DFT results

When the point defect Si_i⁰ in monoclinic C4 Si1 Ti2 W1 [Pm] (32 atoms per supercell) is calculated with HISS, the density of states within about 0.4 eV of the Fermi level is 0.217 states/eV per atom.
When RbCuAl(PO4)2 [P21/c] is calculated with r²SCAN, the energy above hull is 0.0 meV/atom, the cohesive energy is 5.32 eV/atom and the density is 3.69 g/cm³.
When Cs2KRhCl6 [Fm-3m] is calculated with PBEsol, the lowest optical phonon at the zone centre (negative if imaginary) is 21.23 cm⁻¹, the mean electronic relative permittivity is 3.210, the long-wavelength refractive index (mean over directions) is 1.792 and the birefringence (extraordinary less ordinary index) is 0.000.
When CaPd4ZnAl2 [R-3m] is calculated with r²SCAN, the absorption of a small sphere in water (400 to 700 nm) is 33 μm²/μm³ and the absorption of a small sphere in water (700 to 1350 nm) is 4.3 μm²/μm³.
We ran r²SCAN on orthorhombic ZrSe (zirconium selenide) [Pnma] (remark: without LO-TO splitting) and found that its highest zone-center phonon is 229 cm⁻¹.
We ran PBEsol+SOC on D022-Mn3Ga [I4/mmm] and found that its density of states within about 0.2 eV of the Fermi level is 0.768 states/eV per atom, its largest spin moment on one atom is 3.008 μB and its largest orbital moment on one atom, in size is 0.019 μB. Experiment gives it an ordered moment of 3 μB (powder, for Mn, neutron diffraction).
We ran HSE06+SOC on holes in Pt5InAs [P4/mmm] and found that its highest power factor over relaxation time (300 K) is 0.13 ×10¹⁰ W/(m K² s), its highest power factor over relaxation time (600 K) is 0.49 ×10¹⁰ W/(m K² s) and its highest power factor over relaxation time (900 K) is 0.79 ×10¹⁰ W/(m K² s).
When the (103) surface of CaAu2Si2 [I4/mmm] (ending in Au over Si) is calculated with r²SCAN, the surface energy is 0.82 J/m².
When the (010) surface plane of orthorhombic K2PdS2 (potassium palladium sulfide) [Cmc21] (11.5 Å thick) is calculated with HSE06, the surface ionization energy is 3.74 eV.
We ran r²SCAN on NiPtP [Pmn21] and found that its volume is 13.5 Å³ per atom.
We ran r2SCAN with HSE06 band edges on the point defect Y_i in orthorhombic YVO4 (yttrium orthovanadate) [Cmcm] (under the most favorable growth conditions for the defect) (remark: further charges may be stable) and found that its formation energy with Fermi level at valence band top (charge +3) is -8.01 eV and its formation energy with Fermi level at valence band top (charge +2) is -4.83 eV.
When monoclinic LiCoF4 (lithium cobalt fluoride) [P21/c] is calculated with r2SCAN+U, the elastic constant (C11) is 98.0 GPa, the elastic constant (C12) is 52.2 GPa, the elastic constant (C13) is 43.7 GPa, the elastic constant (C22) is 93.0 GPa, the elastic constant (C23) is 59.5 GPa and the elastic constant (C33) is 130 GPa.
When monoclinic LaCuS2 (lanthanum copper sulfide) [P21/c] is calculated with r2SCAN+SOC, the undoped conductivity over relaxation time (best conducting, 900 K) is 0.00053 ×10¹⁸ per Ω m s, the undoped conductivity over relaxation time (second, 900 K) is 0.00046 ×10¹⁸ per Ω m s and the undoped conductivity over relaxation time (third, 900 K) is 0.00025 ×10¹⁸ per Ω m s.
We ran r2SCAN+U on cubic Ra2PtPuO6 (radium platinum plutonium oxide) [Fm-3m] and found that its electrons per atom (filled shells, O 2p) is 5.0 and its band centre from the valence band top (filled shells, O 2p) is -2.95 eV.
We ran r2SCAN+U on orthorhombic MnAl2O4 (manganese aluminate) [Imma] and found that its volume is 9.9 Å³ per atom.
When CaMg4Ag [Pmma] is calculated with r²SCAN, the formation energy is -0.13 eV per atom.
We ran HSE06 on monoclinic KCaNiCl6 (potassium calcium nickel chloride) [C2] and found that its sizes of the largest moments within atomic spheres (Ni) is 1.04 μB.
When β-SnS [Cmcm] is calculated with HSE06+SOC, the undoped conductivity over relaxation time (c, 300 K) is 5.5e-05 ×10¹⁸ per Ω m s, the undoped conductivity over relaxation time (c, 600 K) is 0.030 ×10¹⁸ per Ω m s and the undoped conductivity over relaxation time (c, 900 K) is 0.32 ×10¹⁸ per Ω m s.
We ran r²SCAN on tetragonal NiPdGe (nickel palladium germanide) [P4/nmm] and found that its thermal pressure at 300 K (a) is 6.1 MPa/K, its thermal pressure at 300 K (b) is 6.1 MPa/K and its thermal pressure at 300 K (c) is 6.8 MPa/K.
When elpasolite Rb2NaGaF6 is calculated with r²SCAN, the energy above hull is 0.0 meV/atom, the cohesive energy is 4.16 eV/atom and the density is 4.27 g/cm³.
We ran PBEsol on tetragonal Ag-Li compound Ag5Li4 [I4/mmm] and found that its formation energy is -0.04 eV per atom.
When monoclinic BiRuO4 (bismuth ruthenium oxide) [P21] is calculated with r2SCAN+rVV10, the magnetic moment is 0.00 μB per atom.
When Cm(IO3)3 [P21/c] is calculated with r2SCAN shifted to the HSE06 gap, the onset of direct absorption at 1 per μm is 4.95 eV, the computed onset above band gap is 0.11 eV, the onset of direct absorption at 10 per μm is 5.32 eV, the direct absorption at 589 nm is 0.00 per μm and the efficiency of an ideal solar cell 0.5 μm thick by direct absorption is 0.0 %.
When tetragonal Mo3Ag2Si5 (molybdenum silver silicide) [P4/nmm] is calculated with r²SCAN, the density is 7.46 g/cm³.